Computed values

B3 AlP, -1.2% isotropic strain within the (001) plane
functional: PBEsol
polycrystalline longitudinal sound velocity: 7.993 km/s
shear sound speed (polycrystalline): 4.384 km/s
θ_D from the mean sound velocity: 534.4 K
measured: unstrained AlP (F-43m): Debye temperature 687 K (300 K)

orthorhombic CuHgSBr [Pmc21, no. 26]
functional: r²SCAN+D4
atomic volume: 23.6 Å³/atom
measured: CuHgSBr (Pbam): volume 23.74 Å³/atom (diffraction)

monoclinic NaZnB2O4F [P21, no. 4]
functional: HSE06
calculated energy gap: 5.72 eV

GdSCl [Pmmn]
functional: r²SCAN+rVV10
density: 4.61 g/cm3
E_compound − E_competing phases: 38 meV per atom
cohesive energy of the solid: 5.38 eV atom⁻¹